Simulation summary

formula  symmetry  case  functional  remark  result  measured
ilmenite-type TiSnO3  R-3  interstitial H, in the growth that favours it most  r2SCAN+rVV10 with HSE06 band edges  further charges may be stable  energy of formation for net charge -1 with the electron chemical potential at the VBM 2.80 eV  -
ordered Sn0.5Ge0.5P  I-42d  -  PET-OMAD-S (machine-learned potential)  -  lowest zone-center optical phonon frequency (negative if imaginary) 42.82 cm⁻¹  -
Zn(BF4)2  C2/m  -  r2SCAN+rVV10  -  hole mass along an axis tilted 12° from [10−1] 6.0 m₀; hole mass along an axis tilted 25° from [101] 30 m₀; hole effective mass along b 33 m₀  -
Ba2Au3Al4Sn  P-4m2  -  r2SCAN  -  interband part of Im ε(ω) at a photon energy of 3 eV 12; interband part of Im ε(ω) at a photon energy of 5 eV 5.7  -
BaAu2P4  Fddd  (013) surface plane, top layer P, then P and BaAu2, from the bulk band edges  HSE06  -  CBM depth below vacuum 3.69 eV  -
Sr2Pd3ZnGe4  P-4m2  -  r2SCAN+SOC  -  volume per atom 19.8 Å³ per atom  -
HgZnNiF6  P-31c  -  r2SCAN+U  -  size of the spin moment per nickel atom with spin-orbit interaction included 1.74 Bohr magnetons  -
TiPd  Pmma  on the lattice of TiAg  HSE06  -  calculated E_gap 0.00 eV  -
Ca2Bi2O2S3  C2/m  electrons  HSE06 + SOC  -  Seebeck coefficient at 600 K and a carrier concentration of 1e+18 cm⁻³ -666 μV/K; Seebeck coefficient at 600 K and a carrier concentration of 1e+19 cm⁻³ -468 μV/K; Seebeck coefficient at 600 K and a carrier concentration of 1e+20 cm⁻³ -269 μV/K; Seebeck coefficient at 600 K and a carrier concentration of 1e+21 cm⁻³ -70 μV/K  -
KPtF6  R-3  -  r2SCAN  -  ρ × λ (worst axis) 95.4 ×10⁻¹⁶ Ω m²; degree of spin polarization of the current -100 %  -
LiUGeO5  C2/c  -  r2SCAN+U  -  average Bader charge of Li 0.92 e; average Bader charge of U 2.91 e; average Bader charge of Ge 2.48 e; average Bader charge of O -1.26 e  -
HoSe2  P4/nmm  (111) surface plane, top layer Ho, then Se  r2SCAN  -  surface energy 0.44 J/m^2  -
ordered Zn0.5Hg0.5Se  Cm  -  PBEsol  -  volume per atom 25.4 Å³ per atom  -
Cu6InGe  Pmm2  -  r2SCAN  -  small-sphere absorption in water over the 400–700 nm range 20 μm²/μm³; small-sphere absorption in water over the 700–1350 nm range 2.9 μm²/μm³  -
rutile GeO2  -  Mn at the Ge position  r2SCAN with HSE06 band edges  -  (−1/0) thermodynamic transition level above the valence band edge 3.20 eV; (−1/0) thermodynamic transition level below the conduction band edge 0.54 eV  -
Tb3Al2  P42/mnm  -  r2SCAN  -  elastic stiffness C11 104 GPa; elastic stiffness C12 45.0 GPa; elastic stiffness C13 37.1 GPa; elastic stiffness C33 105 GPa; elastic stiffness C44 41.2 GPa; elastic stiffness C66 45.5 GPa  -
V2CrZn  P4/mmm  -  r2SCAN  -  vanadium electric field gradient (V_zz) -0.41 ×10²¹ V/m²; asymmetry parameter of the electric field gradient at V 0.00; modulus of the vanadium nuclear quadrupole coupling e²Qq/h 0.514 MHz; max. NQR freq. (V) 0.110 MHz; chromium electric field gradient (V_zz) 2.84 ×10²¹ V/m²; asymmetry parameter of the electric field gradient at Cr 0.00  -
MnCr2Se4  P-1  -1% biaxial strain parallel to (001)  r2SCAN  doubtful  highest Γ-point phonon frequency of the simulation cell 290.9 cm⁻¹; largest atomic spin magnetic moment 4.387 Bohr magnetons; E_strain 1.637 meV/atom; mean biaxial stress (tension positive) -1.328 GPa  -
Mg3Ta2O8  Cmce  neutral Mg vacancy, 8e site (0.25, 0.13, 0.25), under Mg-rich conditions  r2SCAN  -  net moment change 0.0 Bohr magnetons  -
WTe2 on MoSi2N4  -  -  r2SCAN+rVV10 with HSE06 band edges  this method failed a lab check: barrier for holes  valence band offset of the bottom layer with respect to the top layer -1.31 eV  -
Ag8Sn3  C2/m  -  r2SCAN  -  magnetic moment per atom 0.00 μB per atom  -
Rb8HBr3Cl4  R-3m  -  r2SCAN+rVV10  -  hydrogen electric field gradient (V_zz) 0.005 ×10²¹ V/m²; asymmetry parameter of the electric field gradient at H 0.00; modulus of the hydrogen nuclear quadrupole coupling e²Qq/h 0.0004 MHz; max. NQR freq. (H) 0.0003 MHz; bromine electric field gradient (V_zz) -0.86 ×10²¹ V/m²; asymmetry parameter of the electric field gradient at Br 0.05  -
SrCd2Ag3  P6/mmm  -  HSE06  -  electronic density of states near the Fermi level (within about 0.2 eV) 0.287 states/eV per atom  -
WSeS  P-3m1  Se vacancy, Wyckoff position 2d (1/3, 2/3, 0.44)  r2SCAN+rVV10 with HSE06 band edges  -  (−2/0) thermodynamic transition level above the valence band edge 1.12 eV; (−2/0) thermodynamic transition level below the conduction band edge 0.06 eV  -
NaTbO2  I41/amd  -  r2SCAN  -  magnetic moment per atom 1.50 μB per atom  -
Ti2Sn  P63/mmc  +3% strain along [11-20], no Poisson relaxation  r2SCAN+rVV10  -  electronic density of states near the Fermi level (within about 0.2 eV) 0.507 states/eV per atom; E_strain 11.13 meV/atom; stress along the uniaxial loading direction (positive for tension) 6.399 GPa  -
V3W2Cr4  P-3m1  -  r2SCAN  -  CIE 1976 lightness 81; redness (a*) 0.00; yellowness (b*) 0.00; colour coordinate C* (CIELAB) 1  -
Cs2ThBr4F2  C2/m  -  r2SCAN+rVV10  -  energy offset between the first and second valence bands 0.15 eV  -
VBr3  P-1  absolute temperature 600 K  r2SCAN+U+rVV10  -  lattice component of thermal conductivity (κ_l) 1.1 W/(m K); lattice thermal conductivity without isotope scattering 1.1 W/(m K); lattice contribution to the thermal conductivity with 100 nm grains 0.95 W/(m K); lattice heat diffusivity 0.72 mm²/s; C_V/V 1.49 MJ/(m³ K); heat-capacity-weighted anharmonic linewidth (% of frequency) 5.1  -
monoclinic Li2ZrO3  C2/c  -  r2SCAN  -  static dielectric constant 31.4  static permittivity 14.1 (powder, microwave dielectric measurement)
Ag2BiO3  Pnn2  -  r2SCAN shifted to the HSE06 gap  -  refractive index extrapolated to infinite wavelength 2.73; high-frequency dielectric constant ε_∞ 7.47; index of refraction at 589 nm 2.98; Δn (long-wavelength limit) 0.131; Δn(589 nm) 0.752; photon energy at which the direct absorption coefficient reaches 1 μm⁻¹ 1.64 eV  -
MoNiPt  Imm2  -  r2SCAN  -  wavelength of the reflectance dip 600 nm; R at the reflectance dip 61 %  -